Tl₅Se₂Br (#140) was studied in r2SCAN+rVV10 shifted to the HSE06 gap, where its refractive index at 589 nm (E ⊥ c) equals 4.23 and its refractive index along the c axis at 589 nm equals 3.98.
Within r2SCAN+rVV10 shifted to the HSE06 gap, CsRbWS₄ (#11) is found to have a n at 589 nm along the indicatrix axis 34° from the crystallographic c axis of 2.29, an index of refraction at 13° to the a-axis for a wavelength of 589 nm of 2.34 and a n (E ∥ b, λ = 589 nm) of 2.35.
Ruddlesden–Popper Cs₃Pb₂Br₇ was studied in r2SCAN+rVV10 shifted to the HSE06 gap, where its refractive index at 589 nm (E ⊥ c) equals 2.14 and its refractive index along the c axis at 589 nm equals 2.03.
PbO₂ (#87) was studied in r2SCAN shifted to the HSE06 gap, where its refractive index at 589 nm (E ⊥ c) equals 2.56 and its refractive index along the c axis at 589 nm equals 2.45. In the lab, PbO2 (plattnerite, P42/mnm) shows a refractive index of 2.3 (in the basal plane). In the lab, PbO2 (rutile, P42/mnm) shows a refractive index of 2.25 (at 589 nm, along c).
Within r2SCAN+rVV10 shifted to the HSE06 gap, Fr₂NbBr₅Cl (#107) is found to have a refractive index at 589 nm (E ⊥ c) of 2.00 and a refractive index along the c axis at 589 nm of 2.02.
PON₃H₆ (#14) was studied in r2SCAN+rVV10 shifted to the HSE06 gap, where its index of refraction at 37° to the a-axis for a wavelength of 589 nm equals 1.57, its n (E ∥ b, λ = 589 nm) equals 1.61 and its n at 589 nm along the indicatrix axis 31° from the crystallographic c axis equals 1.63.
Within r2SCAN+rVV10 shifted to the HSE06 gap, IrSeCl (#156) is found to have a refractive index at 589 nm (E ⊥ c) of 3.34 and a refractive index along the c axis at 589 nm of 2.72.
CsTmMo₂O₈ (#164) was studied in r2SCAN shifted to the HSE06 gap, where its refractive index at 589 nm (E ⊥ c) equals 1.79 and its refractive index along the c axis at 589 nm equals 1.82.
BeZnGe2As4 (I-42m) was studied in r2SCAN shifted to the HSE06 gap, where its refractive index at 589 nm (E ⊥ c) equals 3.93 and its refractive index along the c axis at 589 nm equals 4.14.
Within r2SCAN shifted to the HSE06 gap, LiTaO₃ (#127) is found to have a refractive index at 589 nm (E ⊥ c) of 2.16 and a refractive index along the c axis at 589 nm of 2.15. Experimentally, LiTaO3 (R3c) has a refractive index of 2.1115 (at 2000 nm, along c, minimum deviation in a prism). Experimentally, LiTaO3 (point group 3m, R3c) has a refractive index of 2.175 (in the basal plane, 303 K).
Within r2SCAN+U shifted to the HSE06 gap, Pb₂CrF₆ (#2) is found to have an index of refraction at 40° to the a-axis for a wavelength of 589 nm of 1.81, a n at 589 nm along the indicatrix axis 38° from the crystallographic c axis of 1.82 and a refractive index at 589 nm in a direction 51° from the b axis of 1.82.
Within r2SCAN+rVV10 shifted to the HSE06 gap, GaC₃H₇S₂ (#2) is found to have an index of refraction at 22° to the a-axis for a wavelength of 589 nm of 1.83, a refractive index at 589 nm in a direction 15° from the b axis of 1.91 and a n at 589 nm along the indicatrix axis 33° from the crystallographic c axis of 1.95.
K₂Sm₂IrO₇ (#167) was studied in r2SCAN shifted to the HSE06 gap, where its refractive index at 589 nm (E ⊥ c) equals 3.05 and its refractive index along the c axis at 589 nm equals 2.99.
Within r2SCAN shifted to the HSE06 gap, Na₃(H₂SO₄)(HSO₄)₃ (#1) is found to have a n at 589 nm along the indicatrix axis 43° from the crystallographic c axis of 1.51, a refractive index at 589 nm in a direction 36° from the b axis of 1.52 and a n at 589 nm along the indicatrix axis 55° from the crystallographic c axis of 1.56.
C₁₃H₂₀BrNO₂ (#2) was studied in r2SCAN+rVV10 shifted to the HSE06 gap, where its n(589 nm, E nearly ⊥ ac) equals 1.59, its n at 589 nm along the indicatrix axis 43° from the crystallographic c axis equals 1.75 and its index of refraction at 33° to the a-axis for a wavelength of 589 nm equals 1.83.
Within r2SCAN+rVV10 shifted to the HSE06 gap, Ba₂AgO₂Cl (#166) is found to have a refractive index at 589 nm (E ⊥ c) of 1.94 and a refractive index along the c axis at 589 nm of 1.90.